Computed values

Compound, Space group, Case, Method, Remark, Result, expt.
NdTbO₂CN₂, No. 156, -, r²SCAN shifted to the HSE06 gap, -, refractive index for 589 nm light polarised normal to the c axis 1.88; RI at 589 nm (along c) 2.22, -
Zr3C2N, P-3m1, -, r²SCAN, -, superconducting transition temperature for μ* = 0.10 0.28 K; superconducting transition temperature for μ* = 0.16 0.00 K, -
TiMgCu₂S₄, No. 121, V_Mg center, HSE06, -, charge-state transition level (0/1-) referenced to the VBM 0.16 eV; charge-state transition level (0/1-) under the CBM 1.79 eV; charge-state transition level (1-/2-) referenced to the VBM 0.59 eV; charge-state transition level (1-/2-) under the CBM 1.36 eV, -
chalcopyrite GaAgS₂, -, p-type transport, PBEsol on HSE06 bands + spin-orbit coupling, The power factor isn't converged with the carriers' mesh of wavevectors, "total DOS mass md* at T = 300 K 1.1 mₑ; effective density of states (300 K) 2.8 ×10¹⁹ per cm³; S (model, 1e18 cm⁻³, 300 K) 470 uV/K; PF_max (model, 300 K) 6.0 μW/(cm K²); high-frequency dielectric constant ε∞ 6.00; static dielectric constant 9.0", -
Ir₃Te₈, No. 148, -, r²SCAN+rVV10, -, σ_abs/V for a small spherical nanoparticle in water at λ = 400–700 nm 7.7 μm²/μm³; σ_abs/V for a small spherical nanoparticle in water at λ = 700–1350 nm 2.9 μm²/μm³, -
TaCoTe₂, No. 156, -, r²SCAN+rVV10, -, interlayer spacing in the crystal 6.92 Å; distance of closest approach between atoms of different layers 3.96 Å, -
YbB₂C, No. 135, -, r²SCAN, -, average Bader charge of Yb 1.56 e; average Bader charge of B 0.46 e; average Bader charge of C -2.48 e, -
Sn₃AmI₈, No. 156, -, r²SCAN+rVV10, -, magnitude of the Am spin magnetic moment with spin-orbit coupling 6.51 μB; total spin moment (SOC included) 6.85 μB per formula unit, -
InAl₃Au₄Ti₄, No. 44, -, SevenNet-0 (machine-learned potential), -, bulk modulus K 139 GPa, -
double perovskite BiCuCs₂Cl₆, No. 225, -, GAM, -, calculated lowest direct band-gap energy E_dir 1.909 eV, -
Ir₃RuCa₂Si₄, No. 115, -, r²SCAN, -, calculated band gap 0.00 eV, -
InIrMg₃, No. 11, -, r²SCAN, -, 5d-projected electron count per Ir site in the occupied bands 8.6; occupied Ir 5d band centre relative to EF -2.27 eV; 5s-projected electron count per In site in the occupied bands 1.4; occupied In 5s band centre relative to EF -5.97 eV; 5p-projected electron count per In site in the occupied bands 3.0; occupied In 5p band centre relative to EF -3.05 eV, -
HfRhBi, F-43m, at 300 K, r²SCAN, -, frequency at 50% cumulative lattice thermal conductivity 57 cm⁻¹; frequency at 90% cumulative lattice thermal conductivity 123 cm⁻¹, -
AlGa₂PtCa, No. 44, -, r²SCAN, -, electric field gradient Vzz at Ca 2.21 ×10²¹ V/m²; Ca-site field-gradient asymmetry parameter 0.01; Ca quadrupolar coupling constant CQ (absolute value) 2.18 MHz; highest NQR transition frequency for Ca 0.467 MHz; electric field gradient Vzz at Al 2.02 ×10²¹ V/m²; Al-site field-gradient asymmetry parameter 0.00, -
Sr₂OSe, No. 129, -, r²SCAN+rVV10, -, distance to the convex hull 71 meV atom⁻¹; crystal binding energy relative to isolated atoms 5.00 eV per atom; mass per unit volume 4.59 g/cc, -
Ta₂N, No. 162, -, r²SCAN, -, "current spin polarization P (majority minus minority) 0.00 %; ħω_p (minimum over directions) 3.25 eV; maximum directional plasma frequency ωp,max 5.17 eV; resistivity–mean free path product 16.7 10⁻¹⁶ Ω m²; resistivity–mean free path product along the most favorable axis 10.3 10⁻¹⁶ Ω m²; worst-axis ρλ product 24.1 10⁻¹⁶ Ω m²", -
MnPt4Al3, R-3m, -, r²SCAN, -, bulk modulus K 182 GPa, -
CoAgF₄, No. 65, -, r²SCAN+U, -, ⟨V_Bader⟩(Ag) 18.1 Å^3; ⟨V_Bader⟩(Co) 7.7 Å^3; ⟨V_Bader⟩(F) 14.3 Å^3, -
CrTa₂YC₄, No. 63, -, r²SCAN, -, electronic DOS at the Fermi energy 0.25 per eV per atom, -
purple plague (AuAl2), Fm-3m, +2% biaxial strain in the (111) plane, BEEF-vdW, -, V/N 19.2 Å³/atom, unstrained AuAl2 (Fm-3m): volume = 18.00 Å³/atom (diffraction)
C₅H₅N₃O, No. 2, at 4 gigapascals, revPBE0, -, calculated band gap 4.17 eV, -
Ba2Rh2SnSi, P4mm, -, r²SCAN+rVV10, -, width of the energy range where the principal components of Re ε differ in sign 0.00 eV; interband ε2 averaged over 800–2500 nm 23, -
ScSbFe2O6, R3, -, r²SCAN, not the ground state, net magnetic moment μ 0.80 μ_B/atom, -
N₂O₃, No. 19, -, HSE06, -, high-frequency dielectric constant ε∞ 2.60; refraction index 1.61; n_max − n_min 0.145; reflectance R (hν < Eg) 0.055; electronic dipole polarizability 5.48 Å³ per formula unit, -